formula, space group, system, measured, method, remark, theoretical E_gap [eV]
InGaAlSb3, Imm2, -, -, hybrid DFT (HSE06), -, 0.95
TiZrSe3, C2/m, -, -, hybrid DFT (HSE06), -, 0.00
AlTa2, P63/mmc, -, "AlTa2 (P42/mnm): band gap 0 eV (metallic, no gap)", LDA (VWN), -, 0.00
Cs2TlWF6, Fm-3m, -, -, hybrid DFT (HSE06), -, 2.86
UCsSe2, P63/mmc, -, -, hybrid DFT (HSE06), -, 0.67
L21 AlNi2Sc, -, "(110) slab, slab thickness = 4.2 Å", -, hybrid DFT (HSE06), -, 0.00
C30H18, P21/c, pressure: 4 GPa, -, PBE0-1/3, -, 4.07
Zr3VF15, R-3c, -, -, hybrid DFT (HSE06), -, 3.74
InTl2Br4Cl, I4mm, using the Cs2InBr4Cl cell parameters, -, DFT (r2SCAN), -, 3.30
GaZn4Pd3Sr2, P-4m2, -, -, DFT (r2SCAN), -, 0.00
Li2GeSe3, Cmc21, -, -, DFT (r2SCAN), -, 2.00
In2ZnCu2Se3S2, Cm, -, -, GW (G0W0 from HSE06), -, 0.91
Al3Ir2RuSc3, P-62m, under uniaxial strain of -2.4% in the [0001] direction, -, DFT (PBEsol), -, 0.00
Be4Se3S, Amm2, -, -, r²SCAN-L, -, 3.10
CsLiCrO4, P21/c, -, -, hybrid DFT (HSE06), -, 4.51
ZrAs8O18, C2/c, -, -, hybrid DFT (HSE06), -, 4.92
GaYBa2Te5, Cmc21, r2SCAN+rVV10 optimized structure, "band gap 1.08 eV (powder, diffuse reflectance)", hybrid DFT (HSE06), -, 1.08
SnBePAs, I212121, -, -, hybrid DFT (HSE06), -, 1.27
AlGa7N4P4, P3m1, -, -, DFT (PBEsol), -, 0.00
InGa2Al2Sb5, Imm2, -, -, hybrid DFT (HSE06), -, 1.11
yttrium disulfide, Immm, -, -, HSEsol, -, 2.05
DyNaO2, C2/c, -, -, hybrid DFT (HSE06), 4f levels left out, 5.78
monoclinic gallium monotelluride, -, -, band gap 1.66 eV (298 K), r²SCAN+rVV10, -, 1.31
Pt2Se3, R-3m, -, -, hybrid DFT (HSE06), -, 0.00
Pd6DyNaO8, Pm-3, -, -, hybrid DFT (HSE06), 4f levels left out, 0.47
HgCuI3, C2/m, -, -, r²SCAN+rVV10, -, 1.11
AgHS, Aem2, -, -, HSE06+D3(BJ), -, 2.65
PbSc2O4, Pnma, -, -, DFT (r2SCAN), -, 2.92
CaLaCuSe3, Cmcm, -, -, hybrid DFT (HSE06), -, 1.89
C27H33N3O5, P1, -, -, hybrid DFT (HSE06), -, 3.83
Zn2Ru2YB, P4/mmm, -, -, DFT (r2SCAN), -, 0.00
C12H8AgF3N2O4S, P-1, -, -, hybrid DFT (HSE06), -, 3.25